Crystal & Symmetry & Theory & Calculated minimum direct band gap [eV] & experimental value \\
\hline
potassium pentafluoroantimonate & No. 63 & HSE06 & 6.24 & - \\
ICl3 & P-1 & r²SCAN+D4 & 1.87 & - \\
Hg3SO4 & C2 & HSE06 & 3.06 & - \\
CrSCl & I41md & HSE06 & 2.77 & - \\
HfOSe & No. 198 & HSE06 & 4.14 & - \\
orthorhombic strontium hafnium oxide & No. 62 & HSE06 & 5.84 & SrHfO3 (Pnma): band gap 6.1 eV (film, spectroscopic ellipsometry) \\
NaSrBiF$_6$ & No. 143 & HSE06 & 6.97 & - \\
AuGaS$_2$ & No. 166 & r²SCAN+rVV10 & 1.77 & - \\